At the PBE0 level, marcasite-type OsP2 in Pnnm shows a computed E_gap of 2.1 eV. In the lab, it shows a band gap of 1.2 eV (powder, 300 K, optical reflectance).

At the r²SCAN level, InGaNSb in No. 160 shows a lowest optical phonon frequency at Γ (imaginary shown as negative) of 61.59 cm-1.

According to r²SCAN+rVV10, Cu2CdSiS4 in Pmn21 has a ρ of 4.35 g/cm^3, an energy relative to competing phases of -16 meV atom⁻¹ and an E_coh per atom of 3.98 eV/atom. Experiment gives Cu2CdSiS4 (Pmn21) a density of 4.2621 g/cm³ (low-temperature, orthorhombic, X-ray density).

At the r²SCAN+rVV10 level, Cs2BeSiO4 in No. 5 shows a ρ of 4.29 g/cm^3, an energy relative to competing phases of 30 meV atom⁻¹ and an E_coh per atom of 5.35 eV/atom.

At the r²SCAN level, Re3H in No. 182 shows a mean atomic volume of 11 Å³/atom.

According to r²SCAN, Ba3O2Te in No. 139 has a magnetic moment of 0.0 μ_B/atom.

According to r²SCAN+rVV10, CuCl2 in No. 15 has a layer exfoliation energy of 5.6 meV/Å².

At the HSE level, CuInCl2 in No. 119 shows a computed Eg (direct) of 2.70 eV.

According to r²SCAN, BaCuFeSe3 in No. 20 has a largest atomic magnetic moment of 3.37 μB, a saturation magnetization of 0.00 T and an energy change from FM to the most stable non-FM ordering of -240 meV per magnetic atom.

According to r²SCAN+rVV10, Si9Sb in I-4m2 has a heat of formation of 0.1 eV/atom.

At the PBEsol+DMFT at 600 K with a fixed double counting, paramagnetic level, Mn4Ni4SnAs3 in No. 121 (double counting: fixed, kelvin: 600) shows an energy gap from paramagnetic DMFT of 0.0 eV, a max. long-lived local moment mz (DMFT, PM phase) of 3.7 μB and a largest single-axis instantaneous local moment from dynamical mean-field theory of 3.80 μB.

At the vdW-DF level, ScAlO3 in No. 155 (-1% axial strain in the [0001] direction) shows a CBM effective mass of 1.98 mₑ.

At the r²SCAN level, CrBrCl in No. 31 shows a heat of formation of -1.2 eV/atom.

At the GGA-PBEsol level, K2HgO2 in No. 139 shows a heat of formation of -1.1 eV/atom.

At the GGA-PBE level, ZnO in F-43m (+1.2% biaxial strain in the (001) plane) shows a lowest optical phonon frequency at Γ (imaginary shown as negative) of 351.2 cm-1.

According to r²SCAN+D4, Zn2(TeO3)Cl2 in No. 14 has a computed E_gap of 4.1 eV.

At the r²SCAN level, Ba3FeN3 in No. 176 shows a heat of formation of -0.7 eV/atom.

According to GGA-PBEsol, SmTlPb2 in No. 63 has a non-f band gap (PBEsol, valence from the Hubbard-I limit) of 0.0 eV.

At the GGA-PBE level, CrNb3N3 in Pm-3m shows a ρ of 7.65 g/cm^3, an energy relative to competing phases of 196 meV atom⁻¹, an E_coh per atom of 6.62 eV/atom and a N(EF) of 0.42 per eV per atom.

According to r²SCAN+rVV10, Li3AuS2 in No. 167 has a computed E_gap of 3.1 eV.

At the PET-OMat-S (machine-learned potential) level, antifluorite Li2Se in No. 225 (biaxially strained by -1% in the (111) plane) shows a lattice thermal conductivity at 300 K, averaged over x, y and z of 9.673 W m-1 K-1, a κL (⊥ c, 300 K) of 9.871 W m-1 K-1, a lattice thermal conductivity κL along c at 300 K of 9.279 W m-1 K-1 and an average lattice thermal conductivity of the isotopically pure crystal at 300 K of 10.43 W m-1 K-1.

At the GFN1-xTB (tight binding) level, anatase TiO2 in I41/amd (+1.5% biaxial strain in the (110) plane) shows a mean atomic volume of 10 Å³/atom. When unstrained TiO2 (I41/amd) is measured, the volume is 11.36 Å³/atom (diffraction).

At the HSE level, AgYTe2 in R-3m shows a magnetic moment of 0.0 μ_B/atom.

According to r²SCAN+rVV10, MgGaCl3 in No. 160 has a magnetic moment of 0.0 μ_B/atom.

According to r²SCAN, CrVO3 in R3c has a mean atomic volume of 10 Å³/atom.

At the r²SCAN level, Ba3PBr3 in No. 10 shows a ρ of 3.95 g/cm^3, an energy relative to competing phases of 32 meV atom⁻¹ and an E_coh per atom of 4.04 eV/atom.

At the GGA-PBE level, breithauptite (NiSb) shows an average DOS within approximately ±0.2 eV of the Fermi level of 0.563 states/eV per atom and an average Fermi velocity of 6.167 10⁵ m/s.

According to r²SCAN, Sc3AlN in Pm-3m has a bulk resistivity at room temperature of 23 μΩ·cm. When Sc3AlN (Pm-3m) is measured, the resistivity is 41.2 μΩ cm (single crystal, film, 295 K).

At the GGA-PBEsol level, Cd substituting for Cu in Cu2ZnGeTe4 in I-42m (1 in 8) shows an energy of substitution of 0.0 eV.

According to r²SCAN, Hf2Ni2H in No. 38 has a computed E_gap of 0.0 eV.

At the GGA-PBEsol level, 2H-ZnSe shows a computed E_gap of 1.3 eV. Measurements on ZnSe (P63mc) find a band gap of 2.8 eV (wurtzite, 300 K, direct).

According to r²SCAN+rVV10, YHgBi in No. 129 has a heat of formation of -0.6 eV/atom.